Calculations on YCu5Al7 (No. 44) with r²SCAN yield a bare plasma frequency ωpl of 4.65 eV, a root mean square (RMS) electron velocity on the Fermi surface of 7.27 ×10⁵ m/s, a ρ0 × λ of 17.6 ×10⁻¹⁶ Ω m², a lowest plasma frequency ωp of 4.03 eV, a maximum plasma energy ħω_p of 5.38 eV and a best-axis ρλ of 13.7 ×10⁻¹⁶ Ω m².
With r²SCAN, we obtain for HfTiZn17 (No. 160) a bulk modulus B of 105 GPa.
With r2SCAN+SOC, we obtain for Sc2VInC (No. 123) a spin-only magnetisation of 0.25 T.
Calculations on CeTi2O6 (No. 15) with r²SCAN yield a ΔHf of -3.42 eV/atom. When CeTi2O6 (C2/m) is measured, the formation enthalpy is -2949 kJ/mol (298 K, oxide melt drop solution calorimetry).
Calculations on V2MnCoIr2Al2 (P-4m2) with r²SCAN yield a bare plasma frequency ωpl of 3.25 eV, a root mean square (RMS) electron velocity on the Fermi surface of 3.34 ×10⁵ m/s, a ρ0 × λ of 16.2 ×10⁻¹⁶ Ω m², a lowest plasma frequency ωp of 3.06 eV, a maximum plasma energy ħω_p of 3.34 eV and a best-axis ρλ of 15.1 ×10⁻¹⁶ Ω m².
Calculations on Ca7H12At2 (P-6) with r2SCAN shifted to the HSE06 gap yield a zero-frequency electronic refractive index of 2.13, an ε∞ of 4.52, a refractive index at 589 nm of 2.22, a zero-frequency electronic birefringence Δn(0) of 0.027, a birefringence Δn at 589 nm of 0.041 and a νd of 17.
Calculations on Sc4Mg5Zr (No. 123) with r²SCAN yield a R at λ = 450 nm of 58 %, a R at λ = 550 nm of 61 %, a R at λ = 633 nm of 57 % and a R at λ = 650 nm of 57 %.
With r2SCAN+rVV10, we obtain for K4Sc3UTe8 (No. 166) an E above hull of 13 meV atom⁻¹, an E_coh per atom of 4.06 eV/atom, a theoretical density of 4.84 g/cm^3 and a ΔEf with SOC of -1.399 eV/atom.